Tc
Ionization potential: 687 kJ/mol

Ru
Ionization potential: 710 kJ/mol

Rh
Ionization potential: 720 kJ/mol

Pd
Ionization potential: 804 kJ/mol